When Al4IrNi2Pt (I4mm) is calculated with r2SCAN, the cell parameter a is 4.061 angstrom, the c-axis length is 12.60 angstrom, the D_calc is 9.793 g/cm3 and the mean nearest-neighbor separation is 2.535 angstrom. We ran HISS on Ti2Zn (P63/mmc) (in the unit cell of Ti2Al) and found that its calculated VBM–CBM gap is 0.0 eV. We ran r2SCAN+rVV10 on Bi4CaPd3Sr2 (P-4m2) and found that its Re εr at 633 nm wavelength is 2.9 and its imaginary dielectric function ε2(633 nm) is 9.2. We ran r2SCAN shifted to the HSE06 gap + SOC on Br3ClPbRb2 (Immm) and found that its calculated absorption onset relative to the band gap is 0.00 eV, its energy at which direct absorption first reaches 10 per micrometre is 3.42 eV, its direct-transition absorption coefficient α(589 nm) is 4.4 per μm and its limiting efficiency of a 0.5-micrometre-thick solar cell based on the direct absorption spectrum is 21.7 %. We ran an optimally tuned hybrid (PBE-based) on O12Y4Zr3 (P-1) and found that its tuned short-range exact-exchange admixture is 24.7 % and its WF spread Ω for the orbital used to tune the hybrid is 1.16 Å². When ZrSiAs (Pnma) is calculated with r2SCAN, the product of resistivity and electron mean free path along the least favourable axis is 40.8 ×10⁻¹⁶ Ω m². We ran r2SCAN on In12La4Rh (Im-3m) and found that its closest Rh–In contact distance is 2.69 angstrom, its In–In nearest-neighbor distance is 3.18 angstrom and its closest La–In contact distance is 3.38 angstrom. We ran r2SCAN+rVV10 on RbK2BiBr6 (R3) and found that its Bader partial charge averaged over Rb sites is 0.85 e, its Bader partial charge averaged over K sites is 0.85 e, its Bader partial charge averaged over Bi sites is 1.55 e and its Bader partial charge averaged over Br sites is -0.68 e. We ran PET-OMAD-S (machine-learned potential) on AlN2Y (C2/m) and found that its bulk modulus B0 is 130 GPa. We ran r2SCAN on AuBiO2 (P63/mmc) and found that its valence-band separation Ev1 − Ev2 is 0.53 eV. We ran HSE06 on sodium iodide (P63/mmc) and found that its calculated Eg^dir is 4.60 eV. Experimentally, NaI (Fm-3m) has a band gap of 5.9 eV (at an uncertain temperature). We ran linear response in PBEsol on AlGe2La (P-3m1) and found that its electron-phonon coupling constant λ is 0.68. We ran r2SCAN on Ge2Ho2Rh (C2/m) and found that its orbital-resolved DOS at EF for Ho 5d (eV⁻¹ per Ho atom) is 0.48, its orbital-resolved DOS at EF for Rh 4d (eV⁻¹ per Rh atom) is 0.40, its orbital-resolved DOS at EF for Ge 4s (eV⁻¹ per Ge atom) is 0.012 and its orbital-resolved DOS at EF for Ge 4p (eV⁻¹ per Ge atom) is 0.22. We ran r2SCAN+rVV10 with HSE06 band edges on the SiC(111)B [F-43m]/WS2(0001) [P63/mmc] heterojunction and found that its Ev(SiC) - Ev(WS2) is -0.17 eV and its Ec(SiC) - Ec(WS2) is 0.55 eV. When Al3Mg3PtSi2 (P-62m) is calculated with r2SCAN, the intraband plasma frequency is 4.32 eV, the root-mean-square Fermi velocity is 8.03 ×10⁵ m/s, the figure of merit ρ0λ is 22.4 ×10⁻¹⁶ Ω m², the min. plasma freq. is 3.85 eV, the Drude plasma energy (maximum over directions) is 5.13 eV and the ρλ along the most favorable axis is 17.6 ×10⁻¹⁶ Ω m². When MgNiSn2 (Cmcm) is calculated with r2SCAN, the reflection dip wavelength λ_dip is 420 nm and the reflectance at the dip is 57 %. We ran r2SCAN+rVV10 on a (001)-oriented surface of CsCuSe3U (Cmcm) (terminated by half a layer of CsCuSe over Se, from the bulk band edges) and found that its surface ionization potential is 4.1 eV. When F on O's site in Sr2MgMoO6 (I4/m) (site 8h at 0.22 0.29 0) is calculated with r2SCAN with HSE06 band edges (remark: further charges may be stable), the number of unpaired electrons per defect of charge +1 is 0.00 and the number of unpaired electrons per defect of charge 0 is 1. We ran HSE06 + SOC on the GaAs0.8125P0.0625Sb0.125/Ge heterojunction, coherently strained to (110)-oriented GaAs (remark: this method failed a lab check: barrier for electrons) and found that its Ec(Ge) - Ec(GaAs0.8125P0.0625Sb0.125) is -0.026 eV. We ran r2SCAN+U on Mn2O6Si (P42/mnm) and found that its V/N is 9 Å³ per atom. We ran r2SCAN shifted to the HSE06 gap on CrKSe2 (R3m) and found that its calculated absorption onset relative to the band gap is 0.53 eV, its energy at which direct absorption first reaches 10 per micrometre is 2.36 eV, its direct-transition absorption coefficient α(589 nm) is 0.00 per μm and its limiting efficiency of a 0.5-micrometre-thick solar cell based on the direct absorption spectrum is 13.9 %. When a (10-12)-oriented surface of Mn3Ni2O8 (P63mc) is calculated with r2SCAN+U+rVV10 (remark: may be polar), the surface energy γ is 1.5 J m⁻². We ran evGW0@r2SCAN on STe5Zn6 (P3m1) (+3% (10-10) biaxial strain) and found that its calculated direct band gap is 1.472 eV. When Zr4NiCu (I422) is calculated with r2SCAN, the elastic constant C11 is 152 GPa, the elastic constant C12 is 123 GPa, the elastic constant C13 is 96.3 GPa, the elastic constant C33 is 136 GPa, the elastic constant C44 is 21.8 GPa and the elastic constant C66 is 6.5 GPa.